DFT results

1. BN in F-43m, Si on B's site next to a vacancy of N: PBE0 transition level above valence band (+2/+1) 2.97 eV, transition level above valence band (+1/0) 3.24 eV, transition level above valence band (0/-1) 4.35 eV, transition level above valence band (-1/-2) 4.94 eV
2. SrMg9Zn2 in I41/amd: DFT-r2SCAN states at the Fermi level 0.34 per eV per atom
3. ZnZr8N4 in I4/m: DFT-r2SCAN shear modulus 70.3 GPa, Young's modulus 182 GPa, Poisson ratio 0.29, density 6.71 g/cm³, hydrostatic bulk modulus 145 GPa, universal anisotropy index 2.7
4. Mo(110)/Mo2C(110) (ζ-Fe2N structure): r²SCAN+rVV10 work of separation 4.59 J/m², work of adhesion (at most twice the metal's surface energy) 4.59 J/m², contact angle 68.8 degrees, spacing 1.93 Å
5. orthorhombic Sb2S3(100)/tetragonal MgF2(100): r²SCAN+rVV10 work of separation 0.198 J/m², shortest distance across 2.82 Å, interface dipole -0.710 eV
6. Sr4NiO6 in R-3c: r²SCAN+U electron Frohlich coupling 4.27, electron polaron binding 231 meV, mean longitudinal polar phonon 51 meV
7. PbCH5SBr3 in Pm: DFT-r2SCAN calculated least direct gap with spin-orbit coupling 1.02 eV
8. InSb3S2Te4 in Pm, -1% biaxial strain in the (001) plane: r²SCAN+D3(BJ) calculated band gap 0.4 eV
9. rock-salt GaN in Fm-3m, +4.5% biaxial strain in the (110) plane: PET-OMat-S (machine-learned potential) energy relative to the unstrained cell 54.71 meV/atom, mean in-plane stress, positive in tension 18.49 GPa
10. MgScMoO4 in Imma, at 300 K: r²SCAN+U median free path (heat carriers) 210 nm, median speed (heat carriers) 3.7 km/s, median lifetime (heat carriers) 46 ps
11. Y3P2Te in P-3m1: DFT-r2SCAN density 5.07 g/cm³, energy above competing phases 11 meV/atom, cohesive energy 5.42 eV/atom, states at Fermi level 0.22 per eV per atom
12. In3GaAs4 in Amm2, Cd substituting for In (site 2 of 4), 1 in 12: DFT-r2SCAN calculated gap between filled and empty levels 0.000 eV
13. Ga2Al2As2O9 in Pbam, Si incorporated on the Ga sublattice: r²SCAN with HSE06 band edges zero phonon line (hole capture at charge 0) 3.33 eV, relaxation energy (hole capture at charge 0) 1.70 eV, mean phonon energy (hole capture at charge 0) 47 meV, lower bound on the Huang Rhys factor (hole capture at charge 0) 36.3, classical barrier to nonradiative capture (hole capture at charge 0) 0.39 eV, emission peak if radiative (hole capture at charge 0) 1.63 eV
14. Sr2Pt3AgSi4 in P-4m2: DFT-r2SCAN states at Fermi level with spin-orbit coupling 0.39 per eV per atom
15. C2H5O3Re in P2_1/c: rVV10 volume 11 Å³/atom; vs measured: volume = 11.16 Å³/atom (150 K, diffraction)
16. HoScReOs3 in R3m: DFT-r2SCAN volume 17 Å³/atom
17. LaNiBi in F-43m: DFT-r2SCAN (remark: signs depend on the cell's orientation) second-harmonic coefficient (d14) -427 pm/V
18. MoIr2Pt in Ama2: DFT-r2SCAN energy of formation -0.3 eV/atom
19. CeIr4B4 in P4_2/n: DFT-r2SCAN field gradient Vzz (B) 1.28 ×10²¹ V/m², field gradient's asymmetry (B) 0.70, quadrupole coupling size (B) 1.26 MHz, highest NQR line (B) 0.678 MHz
20. PbFe2I8 in C2/m: r²SCAN+U+rVV10 field gradient Vzz (Pb) -3.05 ×10²¹ V/m², field gradient's asymmetry (Pb) 0.42, field gradient Vzz (Fe) -3.02 ×10²¹ V/m², field gradient's asymmetry (Fe) 0.34
21. Li3Bi3Te2O12 in Ia-3d: DFT-r2SCAN density 7.31 g/cm³, energy above competing phases -17 meV/atom, cohesive energy 4.04 eV/atom
22. KYO2 in R-3m: r²SCAN shifted to the HSE06 gap onset of direct absorption at 1 per μm 5.81 eV, calculated onset above band gap 0.19 eV, onset of direct absorption at 10 per μm 5.97 eV, direct absorption at 589 nm 0.00 per μm, efficiency of an ideal solar cell 0.5 μm thick by direct absorption 0.0 %
23. Y2Mg3Cu in R-3m: DFT-r2SCAN nearest neighbours (Mg–Cu) 2.89 Å, nearest neighbours (Y–Mg) 3.37 Å
24. Sc4Rh3Ag in P4/mmm: DFT-r2SCAN mean Bader charge (Sc) 1.56 e, mean Bader charge (Rh) -1.68 e, mean Bader charge (Ag) -1.20 e
25. LaYSi in I4/mmm: DFT-r2SCAN states at the Fermi level 0.64 per eV per atom
26. hexagonal gallium(III) sulfide, native Ga interstitial: r²SCAN with HSE06 band edges unpaired electrons (charge +3) 0.00, unpaired electrons (charge +1) 0.00, unpaired electrons (charge 0) 1, unpaired electrons (charge -1) 0.00
27. YPd2Ga3 in P6/mmm, (10-11) slab, terminated by a half layer of Pd over Ga and, on the other side, terminated by a half layer of Pd over YGa2: DFT-r2SCAN mean surface energy 1.45 J/m², mean tensile surface stress averaged over directions 1.6 N/m
28. La4RuZn3 in I4/mmm: DFT-r2SCAN volume 25 Å³/atom
29. Gd2YIrAu2In3 in Amm2: DFT-r2SCAN electrons per atom (filled shells, Ir 5d) 8.1, band centre from the Fermi level (filled shells, Ir 5d) -2.31 eV, electrons per atom (filled shells, Au 5d) 9.5, band centre from the Fermi level (filled shells, Au 5d) -5.10 eV, electrons per atom (filled shells, In 5s) 1.2, band centre from the Fermi level (filled shells, In 5s) -5.86 eV
30. IrCu6Zn10 in P-31m: DFT-r2SCAN absorption of a small sphere in water (400 to 700 nm) 16 μm²/μm³, absorption of a small sphere in water (700 to 1350 nm) 3.2 μm²/μm³
31. RhNiCu2 in Pmm2: DFT-PBEsol calculated band gap 0.0 eV
32. Li2SbBr6 in Pnnm: r²SCAN+rVV10 field gradient Vzz (Li) -0.03 ×10²¹ V/m², field gradient Vzz (Sb) -1.91 ×10²¹ V/m², field gradient's asymmetry (Sb) 0.17, quadrupole coupling size (Sb) 25.0 MHz, highest NQR line (Sb) 7.46 MHz